r2SCAN run on MgAu₄Zn₅ intermetallic (C2/m) finished: elastic stiffness C46 = -0.9 GPa
r²SCAN+rVV10 and r²SCAN run on magnesium cadmium zinc telluride (MgCd₂ZnTe₄) (I4̄) finished: square of the largest thickness-shear coupling factor k = 0.4 %, largest effective transverse piezoelectric coefficient of a clamped film = 0.09 C/m², largest piezoelectric energy harvesting (PEH) figure of merit = 0.1 GPa
r²SCAN+rVV10 run on Y₅CTe₄ (I4) finished: calculated E_g^SOC = 0.00 eV
r²SCAN + spin-orbit coupling run on GeSi₃ (P4̄m2), n-type conduction (remark: The undoped crystal's own electrons and holes change the coefficient by 10 μV/K or more up to 10¹⁸ per cm³ at 600 K and up to 10¹⁹ at 900 K, and the second set's often at heavier doping and lower temperature too. Those values hang on the gap, and on giving electrons and holes the same relaxation time. r2SCAN usually makes a gap too narrow. HSE06 gives these bands a gap of 0.89 eV) finished: Seebeck coefficient S at room temperature and doping concentration 1e+18 cm⁻³ = -369 μV K⁻¹, Seebeck coefficient S at room temperature and doping concentration 1e+19 cm⁻³ = -189 μV K⁻¹, Seebeck coefficient S at room temperature and doping concentration 1e+20 cm⁻³ = -94 μV K⁻¹, Seebeck coefficient S at room temperature and doping concentration 1e+21 cm⁻³ = -36 μV K⁻¹
r²SCAN+rVV10 run on C₁₁H₁₃N₅ (P1̄) finished: average C Bader charge = 0.52 e, average N Bader charge = -1.39 e
r2SCAN run on Ru₂CrAl intermetallic (P4/mmm) finished: largest spin magnetic moment in an atom-centered sphere = 1.86 μ_B
r²SCAN+rVV10 run on C₁₁H₁₅N₅O₂ (P1̄) finished: m_e* = 21.00 mₑ
MS2 run on InSb2S4Cl (C2/m) finished: a-axis lattice constant = 20.250 Å, cell length b = 3.855 Å, c = 11.726 Å, crystallographic angle β = 119.58 deg [experimental value: a = 19.877, b = 3.852, c = 11.484 Å (293 K, X-ray diffraction, on the paper's own axes)]
r2SCAN run on Li₂CrO₄·2H₂O (P2₁2₁2₁) finished: elastic stiffness C11 = 54.9 GPa, elastic stiffness C12 = 26.4 GPa, elastic stiffness C13 = 17.7 GPa, elastic stiffness C22 = 65.9 GPa, elastic stiffness C23 = 34.1 GPa, elastic stiffness C33 = 75.4 GPa
HSE06 + spin-orbit coupling run on sodium aluminum arsenide (Na₃AlAs₂) (Ibam) finished: intrinsic electrical conductivity in the a direction divided by the relaxation time at 900 K = 0.00037 ×10¹⁸ per Ω m s, b-axis electrical conductivity per relaxation time σ/τ of the undoped material at 900 K = 0.00028 ×10¹⁸ per Ω m s, intrinsic c-axis conductivity normalised by the relaxation time τ at 900 K = 0.00049 ×10¹⁸ per Ω m s
HSE06 run on potassium osmium nitride (K₃OsN₃) (Cmcm) finished: calculated minimum direct energy gap = 3.61 eV, calculated E_g^SOC = 3.49 eV, calculated smallest same-k valence-to-conduction gap with SOC = 3.60 eV
HSE06 run on radium chromium uranium oxide (Ra₂CrUO₆) (Fm3̄m) finished: calculated minimum direct energy gap = 3.93 eV